Calculated properties

r2SCAN run on double perovskite LiLa2ReO6 finished: mean-field ordering temperature = 24 K, asymptotic Curie temperature = 0.27 K [lab value: Curie-Weiss temperature = -204 K]
r²SCAN+rVV10 run on TbTe3 (terbium tritelluride) [Cmcm] finished: nearest-neighbour spacing d(Te–Te) = 3.05 angstrom, distance between the nearest terbium and tellurium atoms = 3.19 angstrom